When Zr<sub>3</sub>Cu<sub>2</sub>Zn<sub>7</sub> [R-3m, rhombohedral] is calculated with r2SCAN, the B<sub>0</sub> is 122 GPa.

When AgH<sub>3</sub>C<sub>5</sub>O<sub>3</sub>S [P-1, triclinic] is calculated with r2SCAN, the mean atoms-in-molecules (AIM) basin volume for Ag is 20.7 Å3, the mean atoms-in-molecules (AIM) basin volume for H is 5.6 Å3, the mean atoms-in-molecules (AIM) basin volume for C is 10.5 Å3, the mean atoms-in-molecules (AIM) basin volume for O is 16.2 Å3 and the mean atoms-in-molecules (AIM) basin volume for S is 5.1 Å3.

When ScAg<sub>4</sub> [I4/mmm, tetragonal] is calculated with r2SCAN, the main component V<sub>zz</sub> of the EFG tensor at Sc is -0.06 ×10²¹ V/m², the EFG asymmetry parameter η at the Sc site is 0.01, the modulus of the scandium nuclear quadrupole coupling e²Qq/h is 0.305 MHz and the Sc NQR frequency ν<sub>NQR</sub> (highest line) is 0.065 MHz.

When NASICON-type TlZr<sub>2</sub>(PO<sub>4</sub>)<sub>3</sub> is calculated with r2SCAN, the distance to the convex hull is 0.0 meV/atom, the cohesion energy is 6.05 eV/atom, the density ρ is 4.15 g/cm^3 and the formation energy per atom including spin-orbit coupling is -2.829 eV/atom.

We ran r2SCAN on Sr<sub>3</sub>GaN<sub>3</sub> [P6<sub>3</sub>/m, hexagonal] (evaluated at temperature T = 600 K) and found that its cutoff frequency for 50% of the phonon heat transport is 54 cm^-1 and its cutoff frequency for 90% of the phonon heat transport is 125 cm^-1.

When AgNO<sub>2</sub> [Imm2, orthorhombic] is calculated with r2SCAN+rVV10, the percent change in lattice parameter a per 1% change in volume is 0.78, the Δb/b (%) per 1% ΔV/V is 0.19 and the linear strain along c (%) per 1% increase in volume is 0.03.

When antimony-121 Mössbauer spectra of antimonselite (Sb<sub>2</sub>Se<sub>3</sub>) is calculated with r2SCAN+rVV10, the ⟨δ⟩ relative to InSb is -5.96 mm/s.

When 1L-BiOBr/Bi (0001) is calculated with r2SCAN+rVV10, the rigid work of separation is 0.272 J/m2, the out-of-plane spacing between the 2D layer and the electrode is 3.097 Å, the contact work function is 4.064 eV and the vacuum level shift on adding the 2D layer is 0.435 eV.

When YSb<sub>3</sub>Se<sub>6</sub> [P2<sub>1</sub>/m, monoclinic] is calculated with HSE06, the computed smallest valence-to-conduction band separation at the same k-point is 1.07 eV.

We ran HSE06 on SrLiSb [P63/mmc] and found that its computed minimum direct band gap is 1.806 eV, its hole effective mass m<sub>h</sub>* harmonically averaged over directions is 0.221 m_e, its VRH shear modulus G is 29.27 GPa, its Hill Young's modulus E<sub>H</sub> is 68.82 GPa, its elastic stiffness coefficient c<sub>11</sub> is 83.73 GPa and its elastic stiffness coefficient c<sub>12</sub> is 14.87 GPa.

When TlAg<sub>3</sub>S<sub>2</sub> [Pbcn, orthorhombic] is calculated with r2SCAN, the first-neighbor distance r(Ag–S) is 2.42 Å and the first-neighbor distance r(Tl–S) is 3.10 Å.

When Zn2CrF6 [P21/c] is calculated with r2SCAN+U and HSE06, the vibrational frequency with the highest IR intensity is 368 cm^-1, the I<sub>IR</sub> of the strongest band is 380 km/mol, the total infrared absorption intensity is 1993 km/mol and the highest polar LO phonon frequency is 558 cm^-1.

We ran rev-vdW-DF2 on r-BN and found that its lowest zone-center optical phonon frequency (negative if imaginary) is 741.0 cm^-1, its direction-averaged lattice contribution to the thermal conductivity at 300 K is 241.2 W/(m·K) and its directionally averaged lattice thermal conductivity at 300 K without isotope scattering is 292.0 W/(m·K). In experiments on BN (zincblende, F-43m), the thermal conductivity is 7.6 W/(cm K) (298 K).

When GdBCO (Ba<sub>2</sub>GdCu<sub>3</sub>O<sub>7</sub>) is calculated with r2SCAN, the volume per atom is 13 A^3/atom.

We ran r2SCAN+rVV10 with HSE06 band edges on interstitial S in Bi4Se3S3 [Pmc21] (in the growth that favours it most) (remark: further charges may be stable) and found that its formation energy for E<sub>F</sub> in the middle of the band gap is 1.06 eV.

When RbTmSiSe<sub>4</sub> [P2<sub>1</sub>/m, monoclinic] is calculated with HSE06 (remark: 4f levels left out), the computed energy band gap is 2.8 eV.

When CaMnNiAs2 [I-4m2] is calculated with r2SCAN, the average Bader charge of Ca is 1.45 e, the average Bader charge of Mn is 0.75 e, the average Bader charge of Ni is -0.08 e and the average Bader charge of As is -1.06 e.

We ran r2SCAN on Ti<sub>3</sub>Ni<sub>4</sub>Zn<sub>2</sub> [P-3m1, trigonal] and found that its average Bader charge of Ti is 1.27 e, its average Bader charge of Ni is -0.84 e and its average Bader charge of Zn is -0.22 e.

When ScNiP [Pnma, orthorhombic] is calculated with r2SCAN+SOC (remark: The undoped crystal's own electrons and holes change the coefficient by 10 μV/K or more up to 10²⁰ per cm³ at 300 K, up to 10²⁰ at 600 K and up to 10²¹ at 900 K, and the second set's often at heavier doping and lower temperature too. Those values, of which some even have their sign reversed, hang on the overlap, and on giving electrons and holes the same relaxation time. r2SCAN can close a real gap. HSE06 gives these bands no gap), the thermoelectric power of the undoped crystal at 300 K with density-of-states scattering is 27 μV/K, the thermoelectric power of the undoped crystal at 600 K with density-of-states scattering is 18 μV/K and the thermoelectric power of the undoped crystal at 900 K with density-of-states scattering is 8 μV/K.

We ran PET-OMAD-S (machine-learned potential) on NaNbS<sub>2</sub> [P6<sub>3</sub>/mmc, hexagonal] and found that its volume per atom is 18 A^3/atom. When it is measured, the volume is 17.81 Å³/atom (diffraction).

When a vacant S site in spinel Y<sub>2</sub>MgS<sub>4</sub> is calculated with r2SCAN with HSE06 band edges (remark: further charges may be stable), the PL band width W(300 K) for hole capture by the +1 state is 0.52 eV.

When Cr3Si-type V<sub>3</sub>Pt is calculated with r2SCAN, the 3d-projected local density of states at the Fermi level per eV per vanadium atom is 1.11 and the 5d-projected local density of states at the Fermi level per eV per platinum atom is 0.42.

When NpSi3 [P4/mmm] (+0.8% biaxial strain in the (001) plane) is calculated with HSE06, the mean density of states in a window of roughly ±0.4 eV centred on E<sub>F</sub> is 0.428 states/eV per atom, the largest local spin magnetic moment μ<sub>spin</sub> is 3.233 μB, the strain energy per atom is 1.845 meV/atom and the mean in-plane normal stress in the tension-positive convention is 1.891 GPa.

We ran HSE06 on Rb2AlH2F3 [Cmmm] and found that its computed energy band gap is 5.8 eV.